Calculated properties

- Tl₂PdCl₆ [Fm-3m, #225]: r2SCAN ΔHf -0.9 eV per atom
- Ag₂NiSn [Fm-3m, #225]: LDA atomic volume 16 Å^3/atom
- Pt2Ge3 [P-3m1]: PBEsol frequency of the lowest Γ-point optical mode (negative values denote imaginary frequencies) 25.94 1/cm
- FeB3 [C2/m]: r2SCAN (remark: the magnetic order is undecided) largest atomic magnetic moment 0.69 μ_B, Js 0.00 T, magnitude of the spin polarisation of the Fermi-level density of states 0.0 %, ferromagnetic stabilization energy relative to the lowest competing magnetic order -3 meV per magnetic atom
- NaTaSe₂ [P-6m2, #187]: HSE06 with spin-orbit coupling calculated Eg 0.6 eV
- LiSn [I2₁3, #199]: PBEsol electrical resistivity of a square nanowire 8 nm wide at 300 K 28.5 μΩ·cm
- Ca2Hg2FeO5 [R-3m]: PBEsol largest atomic magnetic moment 3.07 μ_B, Js 0.00 T, magnitude of the spin polarisation of the Fermi-level density of states 0.0 %, ferromagnetic stabilization energy relative to the lowest competing magnetic order -152 meV per magnetic atom
- TaZr₂NbN₄ [P-6m2, #187]: PBEsol (remark: without LO-TO splitting) ω_max(Γ) 661 1/cm
- KScO2 [Fd-3m]: r2SCAN magnetization M 0.0 Bohr magnetons per atom
- Cs₂Ag₃I₇ [Pm, #6]: an independent-particle absorption spectrum (r2SCAN+rVV10, shifted to HSE06's gap) double refraction for 589 nm light 2.964, real refractive index (589 nm) 3.30, calculated blueshift of the optical absorption onset from the electronic band gap 0.30 eV
- 4H-PbI₂, carriers: holes: PBEsol, with the gap widened to HSE06's high-frequency dielectric constant with the band gap corrected to the HSE06 value 5.5, static dielectric constant ε0 with a scissor correction to the HSE06 gap 17.8
- ZnTe [F-43m], -1.2% biaxial strain in the (001) plane: HSE06 calculated Eg 2.3 eV; vs measured: unstrained ZnTe (F-43m): band gap 2.39 eV (2 K)
- InGaSSe, sheet, two layers, parallel, Se over a hollow: r2SCAN calculated Eg 1.7 eV
- LiMn5O8 [I-4m2]: r2SCAN ΔHf -2.1 eV per atom
- Rb₂BeO₂ [Ibam, #72]: r2SCAN ΔHf -1.9 eV per atom
- HfS₃ [P2₁/m, #11], 2D sheet, thickness of 2 layers: PBE0@PBE calculated lowest direct bandgap 2.742 eV; vs measured: HfS3 (monoclinic ZrSe3-type, P21/m): smallest direct gap 2.3 eV (nanostructure, UV-vis-NIR absorption)
- VTiC [R3m, #160]: PBEsol B0 183 GPa
- LuRuB₂ [Pnma, #62]: r2SCAN net transport spin polarization along the majority-spin direction 0.0 %, lowest plasma frequency ωp along any direction 2.00 eV, highest Drude plasma frequency along any direction 2.21 eV, ρλ 22.3 10⁻¹⁶ Ω m², ρλ along the best axis 20.2 10⁻¹⁶ Ω m², resistivity–mean free path product along the least favorable axis 24.1 10⁻¹⁶ Ω m²
- hcp Pb [P63/mmc]: PET-OMat-S (machine-learned potential) atomic volume 32 Å^3/atom; vs measured: volume 29.31 Å³/atom (diffraction)
- SrAc₂O₄ [I-42d, #122]: DD-r2SCANH with spin-orbit coupling smallest vertical gap relative to the band gap Eg, both from DD-r2SCANH 0.00 eV
- NaFe₂As₂ [Pm, #6]: r2SCAN density ρ 4.75 g cm⁻³, cohesive energy 3.50 eV per atom, density of states at the Fermi energy 0.28 per eV per atom
- Li₆MoAs₃ [C2/m, #12]: r2SCAN density ρ 3.56 g cm⁻³, cohesive energy 2.97 eV per atom, density of states at the Fermi energy 0.209 per eV per atom
- B2 RhAl [Pm-3m]: PBEsol (remark: without LO-TO splitting) ω_max(Γ) 290 1/cm
- KBBF (KBe2BO3F2) [R32], neutral K vacancy, 36-atom cell, from the pure elements: PBE formation energy E_f 6.2 eV